First-principles data

| Compound | Symmetry | Case | experiment | Theory | Remark | Result |
|---|---|---|---|---|---|---|
| rock-salt NaCl | Fm-3m, cubic | - | static permittivity = 5.9 | r2SCAN meta-GGA | - | low-frequency dielectric constant 5.5 |
| SrLaAuTeSe2 | Cmcm | - | - | HSE06 hybrid DFT | - | calculated smallest valence-to-conduction band separation at the same k-point 1.74 eV; calculated energy gap including spin-orbit interaction 1.66 eV; calculated Eg^dir (with SOC) 1.66 eV |
| In3HfMg2 | Cmmm, orthorhombic | - | - | r2SCAN meta-GGA | - | G-modulus 41.6 GPa; E-modulus 104 GPa; Poisson's ratio ν 0.25; D_calc 7.36 g/cm^3; hydrostatic bulk modulus 69.9 GPa; universal anisotropy index A^U 0.11 |
| MgIr | C2/m | - | - | r2SCAN meta-GGA | - | imaginary part of the interband dielectric function at 0.5 eV 17; imaginary part of the interband dielectric function at 0.75 eV 19; imaginary part of the interband dielectric function at 1 eV 16; imaginary part of the interband dielectric function at 1.25 eV 15; imaginary part of the interband dielectric function at 1.5 eV 16; imaginary part of the interband dielectric function at 2 eV 25 |
| PtBaCl6 | C2/c, monoclinic | Ba_i, equilibrated with the crystal's decomposition phases | - | r2SCAN+rVV10 with HSE06 band edges | further charges may be stable | energy of formation for net charge +2 with the electron chemical potential at the VBM -2.49 eV; energy of formation for net charge +1 with the electron chemical potential at the VBM -1.00 eV |
| Ca2Au4Zn3In | P-4m2 | - | - | r2SCAN meta-GGA | - | Drude plasma frequency 5.17 eV; Fermi-surface rms average of vF 7.11 ×10⁵ m/s; product of resistivity and mean free path 14.2 ×10⁻¹⁶ Ω m²; minimum plasma energy ħω_p 3.52 eV; ωp,max 5.83 eV; resistivity scaling figure of merit ρλ for the best axis 11.3 ×10⁻¹⁶ Ω m² |
| GeAsSe | C2/m, monoclinic | sheet, 3-layer-thick film | - | HSE06+D3 | - | average nearest-neighbor distance ⟨dNN⟩ 2.401 Å; thickness d from the bottommost to the topmost atom 15.13 Å; mean interlayer spacing ⟨d⟩ 5.866 Å |
| R-Nb2O5 | C2/m, monoclinic | +1.5% isotropic strain within the (100) plane | unstrained Nb2O5 (orthorhombic, Pbam): band gap = 3.5 eV | HSE06 hybrid DFT | - | calculated minimum vertical band gap 4.610 eV |
| Tm3NdS6 | P21/m, monoclinic | - | - | r2SCAN meta-GGA | - | hole effective mass in the Fröhlich model 0.83 mₑ; electron effective mass in the Fröhlich model 0.74 mₑ |
| CdSiN2 | Pna21, orthorhombic | 300 K | - | r2SCAN meta-GGA | - | phonon thermal conductivity along the a axis 24 W/mK; b-direction phonon thermal conductivity kph 27 W/mK; c-axis phonon thermal conductivity kph 29 W/mK |
| SnAgY2 | Amm2, orthorhombic | - | - | HSE03 | - | density of electronic states g(E) within roughly 0.2 eV on either side of the Fermi level 0.586 states/eV per atom; mean Fermi velocity ⟨vF⟩ 3.201 10⁵ m/s |
| AuBaSbTe3 | P21/m, monoclinic | - | - | r2SCAN+rVV10 | - | energy separation ΔE to the next valence band 0.39 eV |